## Ba$_{2}$ClF$_{7}$Zn$_{2}$ [P2$_{1}$/m, no. 11]
HSE06 results
calculated band gap: 6.35 eV

## GaIn$_{3}$PSb$_{3}$ [Pm, no. 6]
CAM-B3LYP results
calculated smallest direct gap: 2.239 eV

## a-HfO$_{2}$/Os$_{3}$Nb interface
r2SCAN with HSE06 band edges results
remark: a learned potential made the glass; doubtful
hole barrier: 3.648 eV

## AuY [P6$_{3}$/mmc, no. 194]
r²SCAN results
volume: 25.9 Å³/atom
experiment: AuY (Pm-3m): volume 22.54 Å³/atom (diffraction)

## Cr$_{2}$O$_{12}$Si$_{5}$ [F222, no. 22]
r2SCAN+U results
formation energy: -2.80 eV/atom

## AgAl$_{2}$La$_{2}$ [C2/m, no. 12]
r²SCAN results
colour CIELAB (L*): 80
colour CIELAB (a*): 1
colour CIELAB (b*): 1
colour CIELAB (C*): 1

## cubic RuSi (110) grown on cubic Li$_{2}$AgSb (110)
r2SCAN+rVV10 results
work of separation: 1.99 J/m²
shortest distance across: 2.49 Å
interface dipole: 1.40 eV

## Bi4SeS5 [C2/m]
r2SCAN + SOC results
remark: The undoped crystal's own electrons and holes change the coefficient by 10 μV/K or more up to 10¹⁸ per cm³ at 300 K, up to 10²⁰ at 600 K and up to 10²⁰ at 900 K, and the second set's often at heavier doping and lower temperature too. Those values, of which some even have their sign reversed, hang on the gap, and on giving electrons and holes the same relaxation time. r2SCAN usually makes a gap too narrow. HSE06 gives these bands a gap of 0.44 eV
undoped conductivity over relaxation time (300 K): 0.045 ×10¹⁸ per Ω m s
undoped conductivity over relaxation time (600 K): 1.3 ×10¹⁸ per Ω m s
undoped conductivity over relaxation time (900 K): 4.9 ×10¹⁸ per Ω m s

## Br$_{8}$K$_{3}$PbTl$_{3}$ [R$\bar{3}$m, no. 166]
r2SCAN+rVV10 results
volume: 37.6 Å³/atom

## ScIr2Co [C2/m]
PBEsol results
magnetic moment: 0.15 μB/atom

## Mg$_{3}$N$_{6}$Sc$_{2}$Ta [C2/m, no. 12]
r²SCAN results
states at Fermi level with spin-orbit coupling: 0.29 per eV per atom
cohesive energy with spin-orbit coupling: 5.56 eV/atom

## AlCu$_{2}$Y$_{2}$ [P4/mbm, no. 127]
r²SCAN results
wavelength (dip in reflectance): 560 nm
reflectance (dip in reflectance): 49 %

## Cs$_{4}$LaNp$_{3}$O$_{12}$ [I4/mmm, no. 139]
r2SCAN+U results
calculated band gap with spin-orbit coupling: 1.52 eV

## VZn$_{5}$ [Cmmm, no. 65]
LDA results
volume: 12.8 Å³/atom

## As$_{4}$Cu$_{2}$Mg$_{2}$Sr$_{3}$ [P$\bar{3}$m1, no. 164], Sr vacancy, site 2c at 0 0 0.27, in the growth that favours it most
r2SCAN with HSE06 band edges results
formation energy with Fermi level in mid gap: 0.62 eV

## indium gallium zinc oxide (ZnInGaO$_{4}$) [R3m, no. 160], substitutional Ag on the In site
HSE06 results
transition level above valence band (-1/-2): 2.70 eV
transition level below conduction band (-1/-2): 0.33 eV

## Ir$_{2}$O$_{6}$Sn [Pnnm, no. 58]
r2SCAN+rVV10 results
volume: 11.1 Å³/atom

## GeMg$_{2}$N$_{4}$Sn [Pc, no. 7]
r2SCAN+D3(BJ)-ATM results
hole mass (harmonic mean over directions): 0.562 m_e

## Al$_{8}$Au$_{4}$BaSi [P4mm, no. 99]
r²SCAN results
unscreened plasma energy of free electrons: 4.34 eV
least unscreened plasma energy over polarisations: 1.99 eV
lowest plasmon: 14.68 eV
sunlight absorbed by an opaque piece: 41 %
daylight through a 10 nm film: 39 %
width of hyperbolic range: 0.00 eV

## Ga$_{2}$Sc$_{2}$Te [R$\bar{3}$m, no. 166]
r²SCAN results
interband ε2 (0.5 eV): 25
interband ε2 (0.75 eV): 26
interband ε2 (1 eV): 20
interband ε2 (1.25 eV): 17
interband ε2 (1.5 eV): 17
interband ε2 (2 eV): 20

## Ba8ZnIn2 [C2/m]
r²SCAN results
remark: metallic, and in good metals electrons carry most of the heat
bulk over shear modulus: 1.50
longitudinal sound speed: 2.39 km/s
transverse sound speed: 1.42 km/s
mean sound speed: 1.57 km/s
Debye temperature: 130 K
minimum lattice thermal conductivity: 0.23 W/(m K)

## LiPbSmCl6 [P-31c]
r2SCAN+rVV10 results
mean Bader basin volume (Li): 3.7 Å³
mean Bader basin volume (Pb): 24.3 Å³
mean Bader basin volume (Sm): 17.2 Å³
mean Bader basin volume (Cl): 32.8 Å³

## NbS$_{3}$Se$_{5}$W$_{3}$ [P3m1, no. 156], -2% biaxial strain in the (0001) plane
GFN1-xTB (tight binding) results
remark: doubtful: it relaxed to a cell whose proportions differ from the given one's by over 8%
density of states within about 0.4 eV of the Fermi level: 0.428 states/eV per atom
energy relative to the unstrained cell: 8.759 meV/atom
mean in-plane stress, positive in tension: -4.043 GPa

## PdO2 [Pnnm], (010) surface, ending in half a plane of O over Pd, 2 O and Pd, from the bulk band edges
r²SCAN results
surface ionization energy: 7.85 eV

## La4Ni3FeO12 [P-1]
r2SCAN+U results
field gradient Vzz (Fe): 0.60 ×10²¹ V/m²
field gradient's asymmetry (Fe): 0.36

## Ge$_{4}$RbTe$_{4}$Ti$_{4}$ [Cmmm, no. 65]
r²SCAN results
shear modulus: 26 GPa
Young's modulus: 64 GPa

## AlBiGa$_{2}$In$_{3}$P$_{5}$ [Cm, no. 8]
PBEsol results
formation energy: -0.21 eV/atom

## Ba2ZnO2Br2 [C2/m]
HISS+SOC results
calculated band gap: 5.83 eV

## CInSc$_{2}$ [R$\bar{3}$m, no. 166]
r²SCAN results
interband ε2 (3 eV): 13
interband ε2 (5 eV): 6.9

## CePdBi [F-43m]
r2SCAN+rVV10 results
energy above hull: 0.0 meV/atom
cohesive energy: 4.78 eV/atom
density: 9.51 g/cm³
formation energy with spin-orbit coupling: -0.969 eV/atom

## B$_{2}$CoCrO$_{6}$ [R$\bar{3}$, no. 148]
r2SCAN+U results
field gradient Vzz (Co): -1.24 ×10²¹ V/m²
field gradient's asymmetry (Co): 0.77
quadrupole coupling size (Co): 12.5 MHz
highest NQR line (Co): 2.52 MHz
field gradient Vzz (Cr): -1.37 ×10²¹ V/m²
field gradient's asymmetry (Cr): 0.08

## cubic RuAl (110) grown on rhombohedral KNdTe$_{2}$ (10$\bar{1}$4), coincidence cell 2
r2SCAN+rVV10 results
shortest distance across: 2.65 Å
interface dipole: 1.13 eV